Calculated properties

Compound	Symmetry	System	Method	Remark	Maximum zone-center phonon frequency (no LO-TO splitting) [cm⁻¹]	measured
rhombohedral P	-	-	r²SCAN+rVV10	without LO-TO splitting	400	P (orthorhombic A17 black phosphorus, Cmce): highest zone-centre phonon = 467 cm⁻¹ (Raman)
HfCu5Au4	C2/m, monoclinic	-	SevenNet-0 (machine-learned potential)	without LO-TO splitting	188	-
HfFeRuSn	F-43m	-	r²SCAN	without LO-TO splitting	229	-
AgCuAl2O4	P-6m2, hexagonal	-	r²SCAN	without LO-TO splitting	835	-
NaSnP	R3m, rhombohedral	-	MACE-MPA-0 (machine-learned potential)	without LO-TO splitting	277	-
Hf3GeO8	I-42m, tetragonal	-	r²SCAN	without LO-TO splitting	771	-
ordered CdSe0.5Te0.5	I-42d, tetragonal	1 GPa	HSE06	without LO-TO splitting	184	-
beta-HgS	F-43m	+1% uniaxial strain along [001], other dimensions held	PBEsol+D3	doubtful: the differences between the cells may be largely numerical noise or rounding; without LO-TO splitting	215	HgS (F-43m): highest zone-centre phonon = 177 cm⁻¹ (film, optical spectra)
ordered Mg0.125Cd0.875Te	P3m1, trigonal	-	r²SCAN	without LO-TO splitting	242	-
Ta5Co	Cmmm, orthorhombic	-	HSE06	without LO-TO splitting	212	-
Ga4NP2As	Cm, monoclinic	+2.4% biaxial strain parallel to (001)	BEEF-vdW	without LO-TO splitting	508	-
HfSn3O8	Cmmm, orthorhombic	-2.25% biaxial strain parallel to (100)	GGA-PBEsol	without LO-TO splitting	811	-